{"formula": "trigonal CoPt", "sg": "P-3m1", "case": "+1% (0001) biaxial strain, out-of-plane dimension fixed", "xc": "MS0", "density of states within about 0.2 eV of the Fermi level [states/eV per atom]": 0.605, "mean Fermi velocity [10⁵ m/s]": 5.506, "spin polarisation near the Fermi level [%]": -38.90, "largest spin moment on one atom [μB]": 2.100, "measured": "unstrained CoPt (P4/mmm): ordered moment = 1.7 μB (powder, for Co, neutron diffraction)"}